DFT results

r2SCAN meta-GGA predicts that rhombohedral double perovskite Ba2BiSbO6 has a volume of 16 Å³ per atom. Experimentally, it has a volume of 15.66 Å³/atom (diffraction). r2SCAN meta-GGA predicts that rhombohedral ordered Sr0.25Ca0.75Ag2 [No. 160] has a ρ × λ (worst axis) of 17.0 ×10⁻¹⁶ Ω m². PET-OMAD-S (machine-learned potential) gives GaBP2 [P-4m2] (+1% uniaxial strain along [001]) a volume of 15 Å³ per atom. r²SCAN with HSE06 band edges predicts that the Mg_Cu defect in nowackiite (Cu6Zn3As4S12) (site 9b at 0.04 0.59 0, in the growth that favours it most) (remark: further charges may be stable) has a charge-state +1 formation energy (E_F at the VB maximum) of 0.28 eV, a charge-state 0 formation energy (E_F at the VB maximum) of 1.32 eV and a charge-state -1 formation energy (E_F at the VB maximum) of 2.30 eV. GGA-PBEsol predicts that tetragonal IrNiCu2 [No. 99] has a heat of formation of 0.1 eV/atom. r²SCAN+rVV10 gives zircon-type dysprosium vanadate a density ρ of 5.85 g/cm^3 and an energy relative to competing phases of -193 meV atom⁻¹. r2SCAN meta-GGA predicts that monoclinic AuCrS4 [No. 10] has an rms displacement of S along the a axis at 298 K of 0.089 Å, a b-axis RMS displacement of S at 298 K of 0.078 Å and an rms vibrational amplitude of sulfur in the c direction at 298 K of 0.089 Å. r2SCAN meta-GGA predicts that orthorhombic Sc2Rh2In [No. 71] has a Sc-3d N(E_F) per eV per Sc atom of 0.67, a Rh-4d N(E_F) per eV per Rh atom of 0.41, an In-5s N(E_F) per eV per In atom of 0.048 and an In-5p N(E_F) per eV per In atom of 0.62. r2SCAN meta-GGA gives Ca2HgF6 [Immm] (+1.2% biaxial strain in the (001) plane) a lowest Γ-point phonon frequency excluding acoustic modes (imaginary reported as negative) of 92.88 cm-1, a mean high-frequency relative permittivity of 2.518 and a mean long-wavelength refractive index of 1.587. r2SCAN meta-GGA predicts that monoclinic Li6NBr3 [No. 14] has a DOS effective mass m_d* of the conduction band of 0.37 m₀, a N_c at 300 K of 5.7e+18 cm⁻³, an energy difference between the first and second conduction bands of 0.52 eV, a m_h* of 14 m₀, a valence band DOS mass of 10 m₀ and a valence band effective density of states N_v at 300 K of 8.4e+20 cm⁻³. r2SCAN meta-GGA predicts that monoclinic Nb2WMo6 [No. 12] has a density of states within about 0.2 eV of the Fermi energy of 0.474 states/eV per atom. r²SCAN+rVV10 gives a (10-10)-oriented surface of trigonal BaMg2Bi2 [No. 164] (terminated by half a plane of Ba over MgBi, from the bulk band edges) a surface electron affinity χ of 1.9 eV. PET-OMAD-S (machine-learned potential) gives SrCaPd2In4Si2 [C2] a lowest Γ-point phonon frequency excluding acoustic modes (imaginary reported as negative) of 35.56 cm-1. r²SCAN+rVV10 with HSE06 band edges predicts that the V_Te defect in orthorhombic BaMgTe2 [No. 62] (site 4c at 0.13 0.25 0.75, in the growth that favours it most) has a charge-state +2 formation energy (E_F at the VB maximum) of -1.45 eV. r2SCAN meta-GGA gives orthorhombic Sr2AgF8 [No. 71] a bulk modulus B of 61 GPa. r2SCAN meta-GGA gives cubic YScZnGa [No. 216] an average net Bader charge per Y atom of 1.46 e, an average net Bader charge per Sc atom of 1.40 e, an average net Bader charge per Zn atom of -1.20 e and an average net Bader charge per Ga atom of -1.66 e. r²SCAN+rVV10 predicts that monoclinic RhGeTe4 [No. 12] has a magnetic moment per atom of 0.0 μB per atom. r²SCAN+rVV10 predicts that C10H8BrN3O2 [P-1] has a DOS effective mass m_d* of the conduction band of 11 m₀, a N_c at 300 K of 8.9e+20 cm⁻³, an energy difference between the first and second conduction bands of 0.01 eV, a m_h* of 6.0 m₀, a valence band DOS mass of 8.9 m₀ and a valence band effective density of states N_v at 300 K of 6.6e+20 cm⁻³. r2SCAN meta-GGA predicts that orthorhombic Zr3WN6 [No. 36] has an average self-force constant of Zr of 265 N/m, an average self-force constant of W of 807 N/m and an average self-force constant of N of 261 N/m. r2SCAN meta-GGA gives orthorhombic LaCuO3 [No. 40] a hydrostatic pressure coefficient of the energy gap of 15.0 meV/GPa, a theoretical change in band gap per unit volumetric strain of -1.84 eV, a theoretical dE_g^dir/d ln V of -1.49 eV and a bulk modulus B of 123 GPa. r²SCAN+rVV10 gives a PaIr3(110)/SrCuAs(10-12) junction a smallest cross-interface atomic separation of 2.42 Å and an interfacial dipole shift of 1.28 eV. r²SCAN+U gives monoclinic hexavanadium tridecaoxide (V6O13) [No. 12] a V-3d N(E_F) per eV per V atom of 0.24 and an O-2p N(E_F) per eV per O atom of 0.035. GW (G0W0 from r²SCAN) gives orthorhombic Cu2HgSiSe4 [No. 31] a Z_VBM of 0.66 and a Z factor at the conduction band edge of 0.72. HSE06 hybrid DFT gives a (100)-oriented surface of monoclinic Ba3Zr2MoO9 [No. 12] (terminated by half a plane of O over BaZrO, from the bulk band edges) a surface electron affinity χ of 3.6 eV. HSE03 gives hexagonal Li3Ru [No. 194] a magnetic moment per atom of 0.3 μB per atom. r2SCAN meta-GGA predicts that Li5Si2As4 [C2/m] has a volume of 19 Å³ per atom. HSE06 hybrid DFT gives the Pb_Si defect in glassy Si40N40O20 (remark: this method missed its lab check in oxides; a learned potential made the glass) a trap level σ over sites (vertical transition 0 → -1, energies from E_v) of 0.40 eV, a trap level σ over sites (vertical transition -1 → 0, energies from E_v) of 0.45 eV and a trap level σ over sites (vertical transition -1 → -2, energies from E_v) of 0.41 eV. rVV10 gives triclinic C12H4F4Cl2O2 [No. 2] a lowest Γ-point phonon frequency excluding acoustic modes (imaginary reported as negative) of 34.62 cm-1. r²SCAN+rVV10 with HSE06 band edges predicts that the C_N defect in monoclinic zinc azide (Zn(N3)2) [No. 14] (site 4e at 0.41 0.57 0.82) has an acceptor level (0/−) above E_v of 1.51 eV and an acceptor level (0/−) below E_c of 3.39 eV. r²SCAN+rVV10 with HSE06 band edges predicts that MoN(10-10) on a Cu2ZnGeSe4(001) substrate (remark: this method failed a lab check: a barrier's change between two metals on one substrate) has a Φ_Bn of 0.19 eV and a Φ_Bp of 0.61 eV. r²SCAN with HSE06 band edges predicts that La on Sr's site in Sr2CuO2Br [R-3m] (in the growth that favours it most) has a charge-state +1 formation energy (E_F at the VB maximum) of -1.02 eV. HSE06 hybrid DFT gives hexagonal Ni3GaTe2 [No. 194] a theoretical band gap E_g of 0.0 eV.